Calculated properties

* Rh2IrPt9 (No. 123): r2SCAN elastic constant (C11) 352 GPa, elastic constant (C12) 219 GPa, elastic constant (C13) 222 GPa, elastic constant (C33) 352 GPa, elastic constant (C44) 102 GPa, elastic constant (C66) 104 GPa
* Hf3S5Se (No. 146): HSE06 computed smallest direct gap 2.293 eV; vs expt.: Hf3S5Se (alloy, P-3m1): band gap 1.73 eV (300 K, optical absorption edge)
* tetragonal Rb2KScF6: r2SCAN quadrupole coupling size (K) 0.207 MHz, highest NQR line (K) 0.104 MHz, field gradient Vzz (Sc) 0.32 ×10²¹ V/m², field gradient's asymmetry (Sc) 0.00, quadrupole coupling size (Sc) 1.70 MHz, highest NQR line (Sc) 0.364 MHz
* Sc11Nb3O24 (No. 1), F atom occupying an O lattice site (FO), Wyckoff 1a (0.52, 0.74, 0.28), at the chemical potential limit that most favors the defect: r²SCAN with HSE06 band edges (remark: further charges may be stable) formation energy with Fermi level at valence band top (charge +1) -3.42 eV
* Zr3PdGa3 (No. 12): r2SCAN mean Bader basin volume (Zr) 16.2 Å³, mean Bader basin volume (Pd) 20.6 Å³, mean Bader basin volume (Ga) 20.2 Å³
* ordered Mg0.5Cd0.25Zn0.25S(110) (No. 31): r²SCAN+rVV10 surface energy 0.66 J/m²
* silicon dioxide (SiO2) (No. 15): r2SCAN volume 14.4 Å³ per atom; vs expt.: SiO2 (P3221): volume 12.55 Å³/atom (diffraction)
* TlCuO (No. 119), temperature: 600, bands: hse06, carriers: electrons, doping: 19: strained cells' levels (r²SCAN, without spin-orbit coupling) electrons' deformation potential 0.8 eV
* AgPdF4 (No. 12): HSE06 electronic permittivity 4.33, refractive index 2.08, birefringence 0.459, reflectance below the gap 0.123, electronic polarisability 11.1 Å³ per formula unit
* NaAuHfO3 (C2/m): r2SCAN volume 13.8 Å³ per atom
* AlBN2 (Pmn21): r2SCAN lattice constant a 2.830 Å, lattice constant b 5.017 Å, lattice constant c 4.518 Å, density 3.407 g/cm³, mean distance to the nearest neighbour 1.636 Å, shortest distance from N to its first shell of neighbours 1.546 Å
* CaMg2CrN4 (Pmn21), at 600 K: r2SCAN lattice thermal conductivity (a) 6.3 W/(m K), lattice thermal conductivity (b) 3.9 W/(m K), lattice thermal conductivity (c) 5.0 W/(m K)
* TaMo8 (No. 139), sheared by +2.25% between the [001] and [100] axes: optB88-vdW density of states within about 0.2 eV of the Fermi level 0.547 states/eV per atom
* VCoSi (No. 62), biaxial ε_∥ = +3%, (010) plane: r2SCAN longest distance from Si to its first shell of neighbours 2.549 Å, strain normal to the (010) plane -3.370 %
* ZnSbP (I212121): r²SCAN+SOC (remark: doubtful: the gap is so narrow that the bands may be crossed or inverted) computed smallest direct gap 1.281 eV
* ordered Cd0.75Zn0.25S (No. 215), temperature: 300, mass of: Cd, mass: 65.4: Boltzmann equation in PET-MAD, on a structure that the potential relaxed and DFT didn't, with Cd's mass set to 65.4 mean lattice thermal conductivity at 300 K by the Boltzmann equation in a learned potential, with one element's mass changed 13.67 W/(m K), lattice thermal conductivity in its best direction at 300 K by the Boltzmann equation in a learned potential, with one element's mass changed 13.67 W/(m K), lattice thermal conductivity in its worst direction at 300 K by the Boltzmann equation in a learned potential, with one element's mass changed 13.67 W/(m K), ratio of the best direction's lattice thermal conductivity to the worst's at 300 K by the Boltzmann equation in a learned potential, with one element's mass changed 1.00, mean lattice thermal conductivity with one isotope of each element at 300 K by the Boltzmann equation in a learned potential, with one element's mass changed 14.14 W/(m K), mean width of the phonons, as a share of their frequency, at 300 K by the Boltzmann equation in a learned potential, with one element's mass changed 1.82 %